DFT results

PuNp2U3N6 (space group C2/m) by r2SCAN → average volume per atom 15 Å³ per atom
Ni7Ge (space group P-6m2), +3.6% biaxial strain in the (0001) plane by rVV10 → average volume per atom 12 Å³ per atom
Tl2CdGeTe4 (space group I-42m) by r2SCAN+rVV10 → average volume per atom 32 Å³ per atom; vs measured: volume = 31.08 Å³/atom (175 K, diffraction)
PdNaO6Br (space group P312) by SevenNet-0+D3(BJ) (machine-learned potential) → average volume per atom 13 Å³ per atom